| compound | symmetry | system | functional | remark | theoretical Eg [eV] | experiment |
|---|---|---|---|---|---|---|
| Ba2LiPd | R3m | - | AM05 | - | 0.00 | - |
| Ba2ScN4 | I4/mmm | - | HSE06 | - | 0.00 | - |
| GeTe6Ti | C2/m | - | HSE06 | - | 0.56 | - |
| RhCu5 | C2/m | (010) surface, 7.3 Å film | HSE06 | - | 0.00 | - |
| MoNbW2 | - | (010) thin film, film thickness ~9 Å, plane indexed on the ordered lattice, V replacing the outermost Mo atoms | r²SCAN | - | 0.00 | - |
| Cl2I2MnNa2 | C2/m | - | HSE06 | - | 4.49 | - |
| BaF11FeMn3 | P63 | - | PBE0 | - | 3.50 | - |
| Ag5As6LiMnO24Sr5 | P1 | - | HSE06 | - | 2.58 | - |
| Hf4Se6SnTe4 | P3m1 | - | SG4 | - | 0.00 | - |
| SSe4Sn3Te | Cm | - | HSE06 | - | 1.06 | - |
| CdHgS5Zn3 | Imm2 | - | HSE06 | - | 2.16 | - |
| niobium disulphide | R3m | - | HSE06+D3(BJ) | - | 0.00 | NbS2 (phase not stated): band gap 0 eV (a metal, no gap) |
| Al3IrTa2 | P63/mmc | under an applied pressure of 16 GPa | HSE12s | - | 0.00 | - |
| Sr5W2N7 | P-1 | - | HSE06 | - | 2.14 | - |
| Tb2Tl | Pmmn | - | r²SCAN | 4f levels left out | 0.00 | - |
| spinel cadmium aluminate | Fd-3m | shear strain of +4.5% between the [110] and [001] directions | GW (G0W0 from HSE06) | - | 5.11 | - |
| Cl2HRb | I4/mcm | - | HSE06 | - | 6.74 | - |
| In4Y3 | R-3 | - | r²SCAN | - | 0.00 | - |
| CdO11V4 | C2/m | - | HSE06 | - | 3.63 | - |
| zircon-type LuVO4 | I41/amd | (100) surface, 10.5 Å film | r2SCAN+D3(BJ)-ATM | - | 3.19 | bulk LuVO4 (I41/amd): band gap 3.76 eV (optical absorption) |
| SnSe | Fmm2 | - | HSE06 | - | 0.00 | SnSe (Pnma): band gap 0.91 eV (300 K, optical absorption edge) |
| AgNiPt4 | P4/mmm | magnetic ordering: ferromagnetic | LDA | - | 0.00 | - |
| Rb4ZnCdGeSn | Cm | Cm order with 67% unlike pairs | r²SCAN | - | 0.51 | - |
| C15H18O3 | C2 | - | HSE06 | - | 3.06 | - |